First-principles data

CsRb2SiF7 in No. 127 by r²SCAN => static dielectric constant 6.5
Cs3Tl2InO6 in C2/m by GGA-PBEsol => static dielectric constant 16.4
ZnSiO3 in No. 161 by GGA-PBEsol => static dielectric constant 24.1
Ca3AlGaAs4 in C2 by r²SCAN => static dielectric constant 19.0
YAuS2 in No. 194 by r²SCAN and r²SCAN+rVV10 (remark: has imaginary modes) => static dielectric constant 9.6
K5Pr4Si4O16F in I-4 by r²SCAN => static dielectric constant 10.3
Pr3Si6N11 in No. 100 by r²SCAN => static dielectric constant 12.9
BiRuO4 in No. 63 by r²SCAN and PBEsol+U => static dielectric constant 74.3
MgBeZnSe3 in No. 156, shear strain of +3.6% between the [1-100] and [0001] directions by GGA-PBEsol => static dielectric constant 8.8
Ba2ZnAs2 in Ibam by r²SCAN and r²SCAN+rVV10 => static dielectric constant 19.8
RbHgInBr6 in No. 149 by r²SCAN+D3(BJ)-ATM => static dielectric constant 8.8
BaCaSe2 in No. 166 by r²SCAN and r²SCAN+rVV10 => static dielectric constant 11.6
Bi6ZrO8(PO4)2 in No. 5 by r²SCAN => static dielectric constant 37.3
Ca4GdO(BO3)3 in No. 8 by BLYP => static dielectric constant 12.0; vs lab value: static permittivity = 14 (along b, free permittivity ε22)
BaGdCuTe3 in No. 63 by r²SCAN+rVV10 and PBEsol => static dielectric constant 17.2
Sr6SeSTe4 in No. 12 by GGA-PBEsol => static dielectric constant 11.9
RhSnTe in No. 14 by r²SCAN => static dielectric constant 32.2
BiSb3Te6 in R3m by r²SCAN and r²SCAN+rVV10 => static dielectric constant 131.0
Zn3V2O8 in No. 64 by r²SCAN => static dielectric constant 13.1
epsilon-Ag2V4O11 in C2/m by r²SCAN => static dielectric constant 33.7
Cs2KAlH6 in Fm-3m by LDA => static dielectric constant 8.0
Cr5O12 in Pbcn by r²SCAN+U and HSE06 => static dielectric constant 8.4
ilmenite NiTiO3 by LDA => static dielectric constant 29.3; vs lab value: static permittivity = 18 (ceramic)
Ba2BiSbO2Te3 in No. 8 by GGA-PBEsol (remark: doubtful) => static dielectric constant 43.4